Simulation summary

With r²SCAN+rVV10, we obtain for cubic Rb<sub>2</sub>PbSnBr<sub>6</sub> in #225 an E<sub>form</sub> of -1.32 eV/atom.
With PET-OMat-S (machine-learned potential), we obtain for monoclinic Hg<sub>5</sub>S<sub>3</sub>Se<sub>2</sub> in #8 an E<sub>form</sub> of -0.15 eV/atom.
With r²SCAN+rVV10, we obtain for ZnAu2SnTe4 in I-4 (no spin) an E<sub>form</sub> of -0.16 eV/atom.
Calculations on rhombohedral MoBr<sub>3</sub> in #148 with DFT (r2SCAN) yield an E<sub>form</sub> of -0.79 eV/atom. When MoBr3 (phase not stated) is measured, the formation enthalpy is -283.7 kJ/mol, or -0.7351 eV/atom (298.15 K, equilibrium measurements).
With DFT (r2SCAN), we obtain for orthorhombic YPtGe in #36 an E<sub>form</sub> of -1.19 eV/atom.
Calculations on tetragonal MgZnO<sub>2</sub> in #122 with AM05 (remark: doubtful: it includes the strain energy of another functional's geometry) yield an E<sub>form</sub> of -2.02 eV/atom.
Calculations on trigonal Nb<sub>4</sub>Pb<sub>4</sub>C<sub>5</sub>Ge<sub>3</sub> in #156 with PET-OMat-S (machine-learned potential) (remark: doubtful: it includes the strain energy of another functional's geometry) yield an E<sub>form</sub> of 0.78 eV/atom.
Calculations on cubic Tl<sub>2</sub>Te in #225 with hybrid DFT (HSE06) yield an E<sub>form</sub> of -0.27 eV/atom. Experiment gives Tl2Te (C2/c) a formation enthalpy of -19.2 kcal/mol (298 K).
Calculations on orthorhombic PbBiO<sub>2</sub>F in #62 with r²SCAN+rVV10 yield an E<sub>form</sub> of -1.69 eV/atom.
Calculations on cubic LuMgPdPt in #216 with DFT (r2SCAN) yield an E<sub>form</sub> of -1.00 eV/atom.
With DFT (r2SCAN), we obtain for orthorhombic CdSnF<sub>4</sub> in #39 an E<sub>form</sub> of -2.42 eV/atom.
Calculations on orthorhombic Li<sub>2</sub>WO<sub>4</sub>·H<sub>2</sub>O in #33 with r²SCAN+rVV10 yield an E<sub>form</sub> of -1.99 eV/atom.
Calculations on Ti3AlB in Pm-3m with DFT (PBE) yield an E<sub>form</sub> of -0.40 eV/atom.
Calculations on Cs3As5O9 in P31m with DFT (r2SCAN) yield an E<sub>form</sub> of -1.54 eV/atom.
Calculations on orthorhombic Cs<sub>2</sub>AcBr<sub>5</sub> in #63 with r²SCAN+rVV10 yield an E<sub>form</sub> of -2.21 eV/atom.
With DFT (r2SCAN), we obtain for RbK3Cl5 in C2/m an E<sub>form</sub> of -1.98 eV/atom.
Calculations on cubic MoZn<sub>7</sub> in #225 with DFT (r2SCAN) yield an E<sub>form</sub> of -0.02 eV/atom.
Calculations on triclinic LiH<sub>5</sub>TeO<sub>6</sub> in #1 with r²SCAN+rVV10 yield an E<sub>form</sub> of -1.21 eV/atom.
Calculations on cubic antiperovskite Ca<sub>3</sub>NSb with DFT (PBE) yield an E<sub>form</sub> of -1.11 eV/atom.
With DFT (r2SCAN), we obtain for orthorhombic KB<sub>3</sub>CN<sub>2</sub> in #38 an E<sub>form</sub> of -0.92 eV/atom.
With DFT (r2SCAN), we obtain for tetragonal LiBaTaO<sub>4</sub> in #82 an E<sub>form</sub> of -2.99 eV/atom.
With DFT (r2SCAN), we obtain for tetragonal KCu<sub>4</sub>S<sub>3</sub> in #123 an E<sub>form</sub> of -0.52 eV/atom.
Calculations on cubic VCl<sub>2</sub> in #225 with DFT (PBE) yield an E<sub>form</sub> of -0.74 eV/atom. In the lab, VCl2 (P-3m1) shows a formation enthalpy of -462 kJ/mol.
Calculations on monoclinic MoReS<sub>4</sub> in #6 with r²SCAN+D3(BJ) yield an E<sub>form</sub> of -0.73 eV/atom.
With DFT (r2SCAN), we obtain for monoclinic Ba<sub>2</sub>CaUO<sub>6</sub> in #14 an E<sub>form</sub> of -3.39 eV/atom. In experiments on Ba2CaUO6 (perovskite type), the formation enthalpy is -3295.8 kJ/mol (298.15 K, solution calorimetry).
With DFT (r2SCAN), we obtain for monoclinic NaIrSbO<sub>6</sub> in #13 an E<sub>form</sub> of -1.23 eV/atom.
With r²SCAN+rVV10, we obtain for trigonal PtSeS in #156 an E<sub>form</sub> of -0.44 eV/atom.
Calculations on monoclinic Tl<sub>2</sub>Sn<sub>2</sub>Se<sub>3</sub> in #15 with r²SCAN+rVV10 yield an E<sub>form</sub> of -0.45 eV/atom.
Calculations on tetragonal Cs<sub>2</sub>S in #136 (NSP calculation) with r²SCAN+rVV10 yield an E<sub>form</sub> of -1.12 eV/atom. Measurements on Cs2S (Pnma) find a formation enthalpy of -360 kJ/mol (298 K).
Calculations on hexagonal ZrAl<sub>2</sub> in #191 with SCAN (remark: doubtful: it includes the strain energy of another functional's geometry) yield an E<sub>form</sub> of -0.49 eV/atom. In experiments on ZrAl2 (P63/mmc), the formation enthalpy is -169 kJ/mol (at 298 K, by solution calorimetry).
Calculations on hexagonal LaHS in #194 with r²SCAN+rVV10 yield an E<sub>form</sub> of -1.88 eV/atom.
Calculations on tetragonal Sr<sub>3</sub>Bi<sub>4</sub>I<sub>2</sub> in #139 with r²SCAN+rVV10 yield an E<sub>form</sub> of -1.13 eV/atom.